Calculated properties

At the r2SCAN, harmonic level, LaRh6Si4 (No. 187) shows a r2SCAN first phonon gap ω_top/ω_bottom (no gap = 1) of 1.08, a zero-point energy (r2SCAN) of 40.7 meV atom⁻¹ and a S_vib(298 K, r2SCAN) of 300 J/(mol K).
According to harmonic phonons (r2SCAN+rVV10, with PBE+U's Born charges), NaMn2CrO6 (No. 193) has a r2SCAN first phonon gap ω_top/ω_bottom (no gap = 1) of 1.14, a zero-point energy (r2SCAN) of 75.5 meV atom⁻¹, a S_vib(298 K, r2SCAN) of 164 J/(mol K) and a harmonic heat capacity C_V at 298 K (r2SCAN) of 178 J/(mol K).
At the harmonic phonons (r2SCAN, with PBE+U's Born charges) level, γ-LiFeO2 (I41/amd) shows a r2SCAN first phonon gap ω_top/ω_bottom (no gap = 1) of 1, a zero-point energy (r2SCAN) of 65.6 meV atom⁻¹, a S_vib(298 K, r2SCAN) of 69.6 J/(mol K) and a harmonic heat capacity C_V at 298 K (r2SCAN) of 77.6 J/(mol K). Experimentally, LiFeO2 (alloy, Fm-3m) has a standard entropy of 75.32 J/(mol K) (298.15 K, National Bureau of Standards selected value). Experimentally, LiFeO2 (phase not stated) has a heat capacity of 82.8 J/(mol K) (298 K).
At the r2SCAN, harmonic level, RhIrAl2 (No. 225) shows a r2SCAN first phonon gap ω_top/ω_bottom (no gap = 1) of 1.3, a zero-point energy (r2SCAN) of 43.6 meV atom⁻¹ and a S_vib(298 K, r2SCAN) of 102.8 J/(mol K).
At the r2SCAN+rVV10, harmonic level, actinium phosphide (AcP) (No. 225) shows a r2SCAN first phonon gap ω_top/ω_bottom (no gap = 1) of 1.11, a zero-point energy (r2SCAN) of 27.2 meV atom⁻¹ and a S_vib(298 K, r2SCAN) of 75.4 J/(mol K).
According to r2SCAN, harmonic, Lu2InH2 (No. 139) (element: In) has a r2SCAN first phonon gap ω_top/ω_bottom (no gap = 1) of 6.22, a zero-point energy (r2SCAN) of 90.9 meV atom⁻¹, a S_vib(298 K, r2SCAN) of 134.0 J/(mol K), an indium phonon band centre ω_av (r2SCAN) of 112 cm⁻¹, an indium mean force constant ⟨F⟩ calculated with r2SCAN of 92 N/m and a single-axis r.m.s. atomic displacement √⟨u²⟩ of In at T = 0 K (r2SCAN meta-GGA) of 0.0386 Å.
At the r2SCAN+rVV10, harmonic level, pyrite-type rhodium ditelluride (RhTe2) (element: Te) shows a r2SCAN first phonon gap ω_top/ω_bottom (no gap = 1) of 1, a zero-point energy (r2SCAN) of 24.8 meV atom⁻¹, a S_vib(298 K, r2SCAN) of 114.3 J/(mol K), a tellurium phonon band centre ω_av (r2SCAN) of 125 cm⁻¹, a tellurium mean force constant ⟨F⟩ calculated with r2SCAN of 130 N/m and a single-axis r.m.s. atomic displacement √⟨u²⟩ of Te at T = 0 K (r2SCAN meta-GGA) of 0.035 Å.
According to r2SCAN, harmonic, Sr2AlNbO6 (Fm-3m) has a r2SCAN first phonon gap ω_top/ω_bottom (no gap = 1) of 1.17, a zero-point energy (r2SCAN) of 65.3 meV atom⁻¹, a S_vib(298 K, r2SCAN) of 199 J/(mol K) and a wavenumber of the octahedral tilting mode at the r2SCAN level (negative when imaginary) of 44 cm⁻¹.
At the harmonic phonons (r2SCAN, with PBEsol's Born charges) level, NdGd(BO3)2 (No. 11) shows a r2SCAN first phonon gap ω_top/ω_bottom (no gap = 1) of 1.49, a zero-point energy (r2SCAN) of 92.5 meV atom⁻¹, a S_vib(298 K, r2SCAN) of 181 J/(mol K) and a harmonic heat capacity C_V at 298 K (r2SCAN) of 165 J/(mol K).
At the r2SCAN+rVV10, harmonic level, marcasite-type osmium ditelluride (OsTe2) (element: Te) shows a r2SCAN first phonon gap ω_top/ω_bottom (no gap = 1) of 1, a zero-point energy (r2SCAN) of 29.8 meV atom⁻¹, a S_vib(298 K, r2SCAN) of 99.9 J/(mol K), a tellurium phonon band centre ω_av (r2SCAN) of 164 cm⁻¹, a tellurium mean force constant ⟨F⟩ calculated with r2SCAN of 218 N/m and a single-axis r.m.s. atomic displacement √⟨u²⟩ of Te at T = 0 K (r2SCAN meta-GGA) of 0.03 Å.
At the r2SCAN, harmonic level, Sr2Sb (I4/mmm) shows a r2SCAN first phonon gap ω_top/ω_bottom (no gap = 1) of 1, a zero-point energy (r2SCAN) of 16.7 meV atom⁻¹ and a S_vib(298 K, r2SCAN) of 142.2 J/(mol K).
According to r2SCAN+rVV10, harmonic, KCuTe (No. 194) (element: Cu) has a r2SCAN first phonon gap ω_top/ω_bottom (no gap = 1) of 1, a zero-point energy (r2SCAN) of 21.4 meV atom⁻¹, a S_vib(298 K, r2SCAN) of 126.6 J/(mol K), a copper phonon band centre ω_av (r2SCAN) of 124 cm⁻¹, a mean force constant of Cu from dispersion-corrected r2SCAN of 67 N/m and a single-axis r.m.s. atomic displacement √⟨u²⟩ of Cu at T = 0 K (r2SCAN meta-GGA) of 0.0512 Å.